Simulation summary

r2SCAN+rVV10 gives NbV2Se6 in C2/m an energy above hull of 37 meV/atom, a cohesive energy of 4.54 eV/atom, a states at Fermi level of 0.50 per eV per atom, an unenhanced Sommerfeld coefficient of 10.53 mJ/(mol K²) and a density of 5.64 g/cm³. r²SCAN predicts that Ta4Nb3W2 in C2/m has an energy above hull of 37 meV/atom, a cohesive energy of 7.47 eV/atom, a states at Fermi level of 1.04 per eV per atom, an unenhanced Sommerfeld coefficient of 22.14 mJ/(mol K²), a density of 14.47 g/cm³ and a formation energy with spin-orbit coupling of -0.012 eV/atom. r²SCAN predicts that TbCoSn2 in P-1 has an energy above hull of 90 meV/atom, a states at Fermi level of 0.29 per eV per atom, an unenhanced Sommerfeld coefficient of 2.72 mJ/(mol K²), a density of 8.56 g/cm³, a net moment without 4f moments of 0.00 μB per formula unit and a formation energy with spin-orbit coupling of -0.399 eV/atom. r2SCAN+rVV10 gives Ba3U2PuS9 in C2/m an energy above hull of 77 meV/atom, a cohesive energy of 5.40 eV/atom, a states at Fermi level of 0.30 per eV per atom, an unenhanced Sommerfeld coefficient of 10.6 mJ/(mol K²), a density of 5.56 g/cm³ and a formation energy with spin-orbit coupling of -2.072 eV/atom. r²SCAN predicts that Y3RhPd2 in Cmmm has an energy above hull of 21 meV/atom, a cohesive energy of 5.22 eV/atom, a states at Fermi level of 0.50 per eV per atom, an unenhanced Sommerfeld coefficient of 7.02 mJ/(mol K²) and a density of 7.71 g/cm³. r²SCAN gives KCuScS3 in P21/m an energy above hull of 48 meV/atom, a cohesive energy of 4.34 eV/atom, a states at Fermi level of 0.56 per eV per atom, an unenhanced Sommerfeld coefficient of 7.92 mJ/(mol K²) and a density of 2.97 g/cm³. r²SCAN gives La2Mg4NiRh in Amm2 an energy above hull of 0.0 meV/atom, a cohesive energy of 3.45 eV/atom, a states at Fermi level of 0.64 per eV per atom, an unenhanced Sommerfeld coefficient of 12.08 mJ/(mol K²) and a density of 4.91 g/cm³. r²SCAN predicts that FeIrAl2 in I4/mmm has an energy above hull of 59 meV/atom, a cohesive energy of 5.37 eV/atom, a states at Fermi level of 0.25 per eV per atom, an unenhanced Sommerfeld coefficient of 2.40 mJ/(mol K²), a density of 9.80 g/cm³ and a formation energy with spin-orbit coupling of -0.610 eV/atom. r²SCAN gives BaAl2Ge2 in I4/mmm an energy above hull of 106 meV/atom, a cohesive energy of 3.78 eV/atom, a states at Fermi level of 0.24 per eV per atom, an unenhanced Sommerfeld coefficient of 2.85 mJ/(mol K²) and a density of 4.80 g/cm³. r2SCAN+rVV10 gives La3HfSe6 in Pnnm an energy above hull of 0.0 meV/atom, a cohesive energy of 5.71 eV/atom, a states at Fermi level of 0.22 per eV per atom, an unenhanced Sommerfeld coefficient of 5.3 mJ/(mol K²), a density of 6.79 g/cm³ and a formation energy with spin-orbit coupling of -2.146 eV/atom. r²SCAN gives C15 YbNi2 an energy above hull of 0.0 meV/atom, a cohesive energy of 4.09 eV/atom, a states at Fermi level of 1.66 per eV per atom, an unenhanced Sommerfeld coefficient of 11.70 mJ/(mol K²), a density of 11.01 g/cm³ and a formation energy with spin-orbit coupling of -0.349 eV/atom. Measurements on it find a Sommerfeld coefficient of 573 mJ/(mol K²) (at a low temperature) and a formation enthalpy of -96.01 kJ/mol (Knudsen effusion vapour pressures). r²SCAN predicts that MgZrCu2 in P63/mmc has an energy above hull of 35 meV/atom, a cohesive energy of 3.94 eV/atom, a states at Fermi level of 0.52 per eV per atom, an unenhanced Sommerfeld coefficient of 4.92 mJ/(mol K²) and a density of 6.15 g/cm³.